{"formula": "C7H7NO2 (P-1, 34 atoms per cell, 120 K, diffraction)", "source": "experimental", "cell volume": "309.2 Å³, or 9.09 Å³ per atom"}
{"formula": "Mg2Ge (Fm-3m, Z = 4)", "source": "experimental", "cell volume": "260.9 Å³, or 21.74 Å³ per atom"}
{"formula": "Ni3Sn (Pm-3m, 4 atoms per cell, diffraction)", "source": "experimental", "cell volume": "52.1 Å³, or 13.02 Å³ per atom"}
{"formula": "Gd (hcp, P63/mmc, 2 atoms per cell, 298 K)", "source": "experimental", "cell volume": "65.26 Å³, or 32.63 Å³ per atom"}
{"formula": "HfNi2Sn (AlCu2Mn type, Fm-3m, 16 atoms per cell, powder)", "source": "experimental", "cell volume": "242.6 Å³, or 15.16 Å³ per atom"}
{"formula": "C10SF7 (C2/m, Z = 4, 100 K, diffraction)", "source": "experimental", "cell volume": "858.4 Å³, or 11.92 Å³ per atom"}
{"formula": "LiF (Fm-3m, Z = 4, X-ray diffraction)", "source": "experimental", "cell volume": "64.96 Å³, or 8.12 Å³ per atom"}
{"formula": "FeTiO3 (R-3, hexagonal axes, 30 atoms per cell, powder X-ray diffraction)", "source": "experimental", "cell volume": "315.7 Å³, or 10.52 Å³ per atom"}
{"formula": "Li2HfTeO6 (R3, hexagonal axes, 30 atoms per cell, X-ray diffraction)", "source": "experimental", "cell volume": "318.3 Å³, or 10.61 Å³ per atom"}
{"formula": "Co (fcc, Fm-3m, 4 atoms per cell, 298 K, metastable phase)", "source": "experimental", "cell volume": "44.81 Å³, or 11.20 Å³ per atom"}
{"formula": "Zr (β, bcc, Im-3m, 2 atoms per cell, high-temperature phase)", "source": "experimental", "cell volume": "47.28 Å³, or 23.64 Å³ per atom"}
{"formula": "C9H5N (P-1, 30 atoms per cell, 173 K, diffraction)", "source": "experimental", "cell volume": "347 Å³, or 11.57 Å³ per atom"}
{"formula": "KNdP4O12 (C2/c, 72 atoms per cell, diffraction)", "source": "experimental", "cell volume": "975.5 Å³, or 13.55 Å³ per atom"}